First-principles data

At the r2SCAN level, the (10-11) surface of PdAuIn2 [P-3m1] (ending in In over Au and, on the other side, ending in Pd over In) shows a mean surface energy of 0.93 J/m² and a mean tensile surface stress averaged over directions of 0.4 N/m.
At the r²SCAN+SOC level, the barium bismuth niobium oxide BaBi2Nb2O9 [I4/mmm] shows a undoped Seebeck coefficient (900 K) of -819 μV/K.
At the PBEsol level, BaSiS3 [C2/m] shows an electron effective mass of 0.72 m_e.
According to r2SCAN, the (102) surface of HfGe2N4 [P4_122] (remark: may be polar) has a surface energy of 1.54 J/m2.
At the r2SCAN level, intermetallic Fe5Co4Al [P4/mmm] shows a formation energy of -0.24 eV/atom.
According to r2SCAN, Sc6PtAs2S3 [C2/m] has an elastic constant (C46) of -10.4 GPa.
At the r²SCAN+rVV10 level, Tl2InPaCl8 [P2/m] shows a field gradient Vzz (Tl) of 20.9 ×10²¹ V/m², a field gradient's asymmetry (Tl) of 0.55, a field gradient Vzz (In) of -7.11 ×10²¹ V/m², a field gradient's asymmetry (In) of 0.04, a quadrupole coupling size (In) of 133 MHz and a highest NQR line (In) of 22.1 MHz.
According to r2SCAN, BaHfSb2O8 [P-3m1] has an elastic constant C33 of 89.96 GPa, an elastic constant C44 of 22.60 GPa, a Poisson's ratio (Hill average) of 0.315, a longitudinal speed of sound in a polycrystal of 4.333 km/s, a transverse speed of sound in a polycrystal of 2.252 km/s and an elastic Debye temperature of 287.4 K.
At the r²SCAN+rVV10 level, Ga11Ge31Te10Se48 glass (remark: a learned potential made the glass) shows a density of 4.751 g/cm³, a Young's modulus of 25.729 GPa, a mean coordination of 2.920, a mean bond length of 2.483 Å and a formation energy of -0.247 eV/atom.
According to B3LYP, the manganese boride Mn3B4 [Immm] has a spin moment of Mn of 2.88 μB. Experimentally, it has an ordered moment of 2.92 μB (for Mn, the larger of two Mn sites' saturated moments, by neutron diffraction).
According to HSE06, the cesium barium neptunium oxide CsBaNpO4 [I4mm] has a calculated least direct gap of 3.31 eV.
According to r²SCAN+rVV10, hexagonal Sb2Te [P-3m1] (remark: without LO-TO splitting) has a highest zone-center phonon of 175 cm-1. As measured, Sb2Te (P-3m1) has a highest zone-centre phonon of 162 cm⁻¹ (film, Raman at room temperature).
According to r2SCAN, intermetallic Hf2NbFe8Al [R3m] has a field gradient Vzz (Nb) of 1.72 ×10²¹ V/m², a field gradient's asymmetry (Nb) of 0.00, a quadrupole coupling size (Nb) of 13.3 MHz, a highest NQR line (Nb) of 2.22 MHz, a field gradient Vzz (Al) of -0.25 ×10²¹ V/m² and a field gradient's asymmetry (Al) of 0.00.
At the r2SCAN level, intermetallic Sc2PtZn [P4/mmm] shows a volume of 18.0 Å³/atom.
At the HSE06 level, Hf2O(AsO4)2 [C2/m] shows a lattice thermal conductivity along a at 300 K by the Boltzmann equation in HSE06 of 4.15 W/(m K), a lattice thermal conductivity along b at 300 K by the Boltzmann equation in HSE06 of 7.33 W/(m K), a lattice thermal conductivity along c at 300 K by the Boltzmann equation in HSE06 of 3.22 W/(m K), a free path beyond which half of the heat is carried at 300 K by the Boltzmann equation in HSE06 of 42.3 nm, a mean lattice thermal conductivity with one isotope of each element at 300 K by the Boltzmann equation in HSE06 of 5.27 W/(m K) and a share of the heat-carrying phonons' scattering that is by four-phonon collisions at 300 K by the Boltzmann equation in HSE06 of 13.8 %.
According to r2SCAN, intermetallic YPd2Zn2 [P2_1/m] has a states at the Fermi level per eV per atom of its element (Y 4d) of 0.89, a states at the Fermi level per eV per atom of its element (Pd 4d) of 0.18 and a states at the Fermi level per eV per atom of its element (Zn 3d) of 0.007.
At the PBEsol level, AcSCl [F-43m] (-0.5% biaxial strain in the (111) plane) shows an energy relative to the unstrained cell of 0.384 meV/atom and a mean in-plane stress, positive in tension of -0.384 GPa.
According to r²SCAN with HSE06 band edges, Mo_{V} in scandium vanadium oxide ScVO4 [Cmcm] (remark: further charges may be stable) has a transition level above valence band (+1/0) of 3.84 eV and a transition level below conduction band (+1/0) of 0.79 eV.
According to r²SCAN+rVV10 with HSE06 band edges, I-42m Cu2ZnGeSe4(001) on P4/nmm LaSF(101), fit 2 has a valence offset (film less substrate) of 1.43 eV and a conduction offset (film less substrate) of -0.124 eV.
At the r²SCAN with hybrid band edges level, the P2O5/1L MoSe2 interface (remark: a learned potential made the glass; this method failed its lab check) shows an electron barrier of 2.018 eV and a hole barrier of 5.092 eV.
At the r2SCAN level, ScGa2 [Cmmm] shows a shear modulus of 60.0 GPa, a Young's modulus of 145 GPa, a Poisson ratio of 0.21, a density of 5.78 g/cm³, a hydrostatic bulk modulus of 81.8 GPa and a universal anisotropy index of 0.10.
According to r²SCAN+rVV10, intermetallic SrLa2Bi9 [P4/mmm] has a volume of 31.1 Å³/atom.
At the r²SCAN shifted to the HSE06 gap level, Ac3PaP2N8 [P-3m1] shows a refractive index at long wavelengths of 2.48, an electronic permittivity of 6.14, a refractive index at 589 nm of 2.59, a birefringence at long wavelengths of 0.069, a birefringence at 589 nm of 0.066 and a Abbe number of 17.
At the r2SCAN level, Ba5Y2Al2ZrO13 [P6_3/mmc] shows a gap slope with pressure of 8.3 meV/GPa, a calculated gap slope with log volume of -0.91 eV, a calculated least direct gap slope with log volume of -0.91 eV and a hydrostatic bulk modulus of 110 GPa.